| Formula | Space group | Case | Theory | Net magnetic moment [μB per atom] | measured |
|---|---|---|---|---|---|
| Sr5Nb4O15 | P-3m1 | - | r2SCAN+rVV10 | 0.00 | - |
| Cs$_{2}$CoTiS$_{4}$ | Fddd | - | r2SCAN+rVV10 | 0.00 | - |
| VMo$_{2}$TaO$_{8}$ | P3m1 | - | r2SCAN+rVV10 | 0.14 | - |
| EuCo$_{4}$P$_{3}$ | P4/mmm | +1% biaxial strain parallel to (001) | DFT (PBEsol) | 0.86 | - |
| Sr$_{2}$RhO$_{5}$ | Pnma | - | DFT (r2SCAN) | 0.00 | - |
| Y$_{3}$CoGa | C2/m | - | DFT (r2SCAN) | 0.00 | - |
| Mn$_{3}$Co$_{4}$Si | I4/mmm | - | DFT (r2SCAN) | 1.62 | - |
| CrFeCo$_{4}$Si$_{2}$ | P4/mmm | - | DFT (r2SCAN) | 1.25 | Co2Fe0.5Cr0.5Si (alloy, cubic L2_1 Heusler, Fm-3m): saturation moment per atom 1.1 μB (5 K, vibrating sample magnetometry up to 50 kOe) |